- HfMnGe (space group No. 189): DFT-r2SCAN energy of formation -0.63 eV per atom
- VSnTiS6 (space group No. 8): rev-vdW-DF2 energy of formation -0.94 eV per atom
- C12H23PSe (space group No. 2): r²SCAN+rVV10 energy of formation -0.16 eV per atom
- Li3MoO4 (space group No. 59): r²SCAN+U energy of formation -2.22 eV per atom
- Tl2Hg3S4 (space group No. 15): revPBE+D3 energy of formation -0.26 eV per atom
- Ba2ScPd4Sb3 (space group P-4m2): DFT (LDA) (remark: doubtful: it includes the strain energy of another functional's geometry) energy of formation -0.87 eV per atom
- KIn2PaCl8 (space group P2/m): r²SCAN+rVV10 energy of formation -1.78 eV per atom
- C15 HfCo2: DFT-PBE energy of formation -0.37 eV per atom [lab value: formation enthalpy = -0.4084 eV/atom (298 K, direct synthesis calorimetry)]